First-principles data

Task: estimate the r²SCAN result for monoclinic RhBF6 (P21/c, #14).
Answer: volume 11.6 Å³ per atom

Task: estimate the r²SCAN result for trigonal Sn2CaS3 (P-3m1, #164).
Answer: volume 24.5 Å³ per atom

Q: What does r²SCAN give for cubic VGe (Pm-3m, #221)?
A: The volume is 15.0 Å³ per atom.

Q: What does r²SCAN+rVV10 give for triclinic BiAs2S4 (P1, #1)?
A: The volume is 24.6 Å³ per atom.

Task: estimate the r²SCAN result for cubic ZnCuIrTi (F-43m, #216).
Answer: volume 13.8 Å³ per atom

Q: What does PBEsol give for orthorhombic Al3Ni5 (Cmmm, #65)?
A: The volume is 11.3 Å³ per atom.

Task: estimate the r²SCAN result for Hf3Zr3MnSn2 (P-62m).
Answer: volume 21.6 Å³ per atom

Task: estimate the r²SCAN result for tetragonal NiPtTi2Ge2 (P-4m2, #115).
Answer: volume 16.2 Å³ per atom

Q: What does HISS give for ZnInPTe (R3m)?
A: The volume is 26.7 Å³ per atom.

Q: What does r²SCAN give for orthorhombic Ni2Hf2Mg3 (Cmmm, #65)?
A: The volume is 18.8 Å³ per atom.

Task: estimate the r²SCAN result for trigonal Al2Zr4CaC3 (P-3m1, #164).
Answer: volume 17.4 Å³ per atom

Task: estimate the r²SCAN+rVV10 result for monoclinic MnNi2Se6 (C2/m, #12).
Answer: volume 19.9 Å³ per atom

Q: What does r²SCAN+rVV10 give for AgCuSn2Se4 (Fmm2)?
A: The volume is 25.2 Å³ per atom.

Q: What does r²SCAN give for tetragonal Au2KAs (I-42d, #122)?
A: The volume is 32.0 Å³ per atom.

Q: What does LDA give for orthorhombic Sc3Te (Cmcm, #63)?
A: The volume is 21.9 Å³ per atom.

Q: What does PBEsol give for Sc3SbGa4O12 (P2)?
A: The volume is 11.9 Å³ per atom.

Task: estimate the r²SCAN+U result for tetragonal NiMgO2 (P42/mmc, #131).
Answer: volume 9.2 Å³ per atom

Task: estimate the r²SCAN+D3 result for Ba9SrTi10O30 (P4).
Answer: volume 12.7 Å³ per atom

Task: estimate the MACE-MPA-0 (machine-learned potential) result for tetragonal Ni2Nb5 (I4/mmm, #139).
Answer: volume 16.1 Å³ per atom

Task: estimate the r²SCAN result for tetragonal CdRh2Ti (P4/mmm, #123).
Answer: volume 15.4 Å³ per atom

Q: What does HSE06 give for triclinic HfAl10Tl8Cs2Ge9O40 (P1, #1)?
A: The volume is 16.6 Å³ per atom.

Task: estimate the r²SCAN result for tetragonal Pd3Hf2Ca (P4/mmm, #123).
Answer: volume 19.7 Å³ per atom

Task: estimate the r²SCAN result for orthorhombic Cr2Nb2TaN5 (Imm2, #44) (external pressure of 5 GPa).
Answer: volume 9.9 Å³ per atom

Q: What does r²SCAN give for orthorhombic Ag2Rh2La5 (Cmce, #64)?
A: The volume is 27.7 Å³ per atom.

Task: estimate the r²SCAN result for hexagonal In3Ag4Au (P-6m2, #187).
Answer: volume 20.3 Å³ per atom

Q: What does r²SCAN+D3(BJ) give for triclinic C6H10INO2 (P-1, #2) (external pressure of 2 GPa)?
A: The volume is 8.8 Å³ per atom.
In the lab, C6H10INO2 (P-1) at ambient pressure shows a volume of 10.57 Å³/atom (293 K, diffraction).

Q: What does r²SCAN give for cubic ZnSe?
A: The volume is 22.7 Å³ per atom.
Measurements on it find a volume of 22.55 Å³/atom (diffraction).

Q: What does BEEF-vdW give for CaMgBi (I4/mmm)?
A: The volume is 29.3 Å³ per atom.

Task: estimate the rVV10 result for rhombohedral Ag3K3SbAs (R3m, #160) (external pressure of 1.5 GPa).
Answer: volume 28.0 Å³ per atom

Q: What does r²SCAN give for tetragonal Au4Pd4Mg (I4/mmm, #139)?
A: The volume is 16.1 Å³ per atom.

Q: What does r²SCAN give for monoclinic Zn2IrTi (P21/m, #11)?
A: The volume is 14.3 Å³ per atom.

Task: estimate the r²SCAN+rVV10 result for monoclinic TiAsSe4 (C2/m, #12).
Answer: volume 22.9 Å³ per atom